Simulation summary

Within PBEsol, Th3Ru (space group Cmcm) is found to have a volume of 26.5 Å³/atom.

NaAgAl2Cl8 (space group I-4, no. 82) was studied in r2SCAN+rVV10, where its volume equals 23.7 Å³/atom.

Within PBE, Ca2MnTiO6 (space group P21/c, no. 14) is found to have a volume of 10.9 Å³/atom.

Within r2SCAN+U, Cs3Fe2Cl9 (space group P-3m1, no. 164) is found to have a volume of 28.7 Å³/atom. Experimentally, Cs3Fe2Cl9 (P63/mmc) has a volume of 28.79 Å³/atom (diffraction).

Within r²SCAN, Ca3HgGe (space group P4/nmm, no. 129) is found to have a volume of 29.1 Å³/atom.

Y2O2Se (space group P-3m1) was studied in r2SCANh, where its volume equals 17.2 Å³/atom.

lutetium orthoaluminate (LuAlO3) (space group C2/c, no. 15) was studied in HSE06, where its volume equals 12.3 Å³/atom.

sodium iron arsenide (NaFeAs) (space group P4/nmm, no. 129) was studied in rSCAN, where its volume equals 17.1 Å³/atom.

TiFe6Ge6 (space group P6/mmm, no. 191) was studied in r²SCAN, where its volume equals 13.6 Å³/atom. Experimentally, it has a volume of 13.37 Å³/atom (diffraction).

Within r²SCAN, Sc2IrIn (space group P4/mmm, no. 123) is found to have a volume of 19.6 Å³/atom.

Within PBE+D3(BJ), Cu2O (space group Pn-3m) is found to have a volume of 13.1 Å³/atom. Experiment gives Cu2O (Pn-3m) a volume of 12.97 Å³/atom (diffraction).

perovskite calcium zirconium sulfide was studied in r²SCAN, where its volume equals 22.3 Å³/atom.

aluminum orthovanadate (AlVO4) (space group P3121, no. 152) was studied in PBEsol, where its volume equals 16.6 Å³/atom.

Within r2SCAN+rVV10, Pb(PF6)2 (space group P-4m2, no. 115) is found to have a volume of 14.0 Å³/atom.

TiSiC2 (space group R3m, no. 160) (under biaxial strain of -0.75% in the (0001) plane) was studied in MACE-MPA-0 (machine-learned potential), where its volume equals 11.7 Å³/atom.

rock-salt sodium bromide was studied in PBEsol, where its volume equals 26.1 Å³/atom. In the lab, it shows a volume of 26.64 Å³/atom (diffraction).

Within TPSS, cubic zinc(II) sulfide is found to have a volume of 20.0 Å³/atom. Measurements on it find a volume of 19.84 Å³/atom (diffraction).

YbZnH3 (space group Pm-3m, no. 221) was studied in r²SCAN, where its volume equals 10.3 Å³/atom.

SrPd (space group Fm-3m, no. 225) (NSP calculation) was studied in r²SCAN, where its volume equals 29.2 Å³/atom.

Within PBEsol, Pd2CuIn (space group P3m1) is found to have a volume of 15.5 Å³/atom.

rhombohedral aluminium carbide (pressurized to 10 GPa) was studied in PBEsol, where its volume equals 10.9 Å³/atom. When Al4C3 (R-3m) at ambient pressure is measured, the volume is 11.42 Å³/atom (diffraction).

Within r2SCAN+rVV10, TlAlF6 (space group R-3, no. 148) is found to have a volume of 12.2 Å³/atom.

alpha-CdSO4 (space group Pmn21) was studied in r²SCAN, where its volume equals 12.2 Å³/atom. When it is measured, the volume is 12.12 Å³/atom (diffraction).

orthorhombic digallium triselenide was studied in PBE, where its volume equals 26.3 Å³/atom. Experiment gives Ga2Se3 (Cc) a volume of 24.56 Å³/atom (diffraction).

zinc-blende ZnSe (space group F-43m, no. 216) was studied in PET-MAD-S 1.6 (machine-learned potential), where its volume equals 22.7 Å³/atom. In the lab, ZnSe (F-43m) shows a volume of 22.55 Å³/atom (diffraction).

Within HSE06, NaAgO2 (space group C2/m, no. 12) is found to have a volume of 13.2 Å³/atom.

Within r²SCAN, Sr3Pt2Sn3 (space group P-62m, no. 189) is found to have a volume of 29.9 Å³/atom.

Within r²SCAN, Li3CeSb2 (space group P-3m1, no. 164) is found to have a volume of 22.9 Å³/atom.

argentous oxide (Ag2O) (space group I41/amd, no. 141) was studied in PBE, where its volume equals 15.8 Å³/atom. When Ag2O (Pn-3m) is measured, the volume is 17.98 Å³/atom (diffraction).

Within r²SCAN, lithium rhenate(VII) (LiReO4) (space group I41/a, no. 88) is found to have a volume of 12.8 Å³/atom. When LiReO4 (P-1) is measured, the volume is 14.47 Å³/atom (diffraction).

Within HSE06, BaSrO2 (space group P63/mmc) is found to have a volume of 18.7 Å³/atom.

Within PET-MAD-S 1.6 (machine-learned potential), Hf2Pd (space group I4/mmm, no. 139) is found to have a volume of 19.3 Å³/atom. As measured, it has a volume of 19.48 Å³/atom (diffraction).